Experiment gives Sr3Co2Cl2O5 (I4/mmm, Z = 2, diffraction) a unit-cell volume of 367.9 Å³. Experiments find that YFe2Si2 (ThCr2Si2 type, I4/mmm, 10 atoms per cell) has a unit-cell volume of 151.5 Å³. Experiment gives TiN (NaCl type, Fm-3m, Z = 4) a unit-cell volume of 75.96 Å³. Experiments find that Sc3NiC4 (Immm, 16 atoms per cell, single crystal, single-crystal X-ray diffraction) has a unit-cell volume of 178.6 Å³. Experiment gives H3C4N3O (Pna21, 44 atoms per cell, 120 K, diffraction) a unit-cell volume of 448.4 Å³. Experiments find that RbGdP4O12 (P21/c, 72 atoms per cell, 298 K, diffraction) has a unit-cell volume of 985.4 Å³. Experiments find that LiPd (P-6m2, Z = 1, diffraction) has a unit-cell volume of 27.51 Å³. Experiment gives U2Mn3Si5 (tetragonal, P4/mnc, Z = 4, X-ray diffraction) a unit-cell volume of 607.2 Å³. Experiment gives Hg4Ni (cI10, Im-3m, 10 atoms per cell) a unit-cell volume of 217.1 Å³. Experiment gives BaPrMn2O6 (P4/mmm, 10 atoms per cell, single crystal, 295 K, single-crystal neutron diffraction) a unit-cell volume of 116.9 Å³. Experiment gives UNi2Ge2 (ThCr2Si2 type, I4/mmm, Z = 2) a unit-cell volume of 158.9 Å³. Experiment gives Cu3Se2 (umangite, P-421m, 10 atoms per cell) a unit-cell volume of 175.4 Å³. Experiment gives ThIr4B4 (NdCo4B4 type, P42/n, Z = 2, X-ray diffraction) a unit-cell volume of 233.5 Å³. Experiment gives C5H11PN2F4 (P-1, Z = 2, 173 K, diffraction) a unit-cell volume of 410.6 Å³. Experiments find that ZrCl4 (Pa-3, Z = 8, diffraction) has a unit-cell volume of 1099 Å³. Experiments find that Sr2Mg17 (P63/mmc, Z = 2, diffraction) has a unit-cell volume of 995.4 Å³. Experiments find that EuCl3 (hexagonal, P63/m, Z = 2) has a unit-cell volume of 194.4 Å³. Experiment gives Tl4Hg3Sb2As8S20 (Aea2, 148 atoms per cell, diffraction) a unit-cell volume of 3537 Å³. Experiment gives BPPbO5 (P3121, 24 atoms per cell, diffraction) a unit-cell volume of 277.3 Å³. Experiments find that EuS (rock salt, Fm-3m, Z = 4) has a unit-cell volume of 212.7 Å³. Experiments find that ZnAu3 (I41/acd, 64 atoms per cell, diffraction) has a unit-cell volume of 1042 Å³. Experiments find that H4C3NO (Pbcn, 72 atoms per cell, 173 K, diffraction) has a unit-cell volume of 648.6 Å³. Experiment gives Ta5Si3 (Mn5Si3 type, P63/mcm, 16 atoms per cell, Nowotny phase) a unit-cell volume of 251.3 Å³. Experiment gives TmNiAl (ZrNiAl type, P-62m, Z = 3) a unit-cell volume of 158.5 Å³.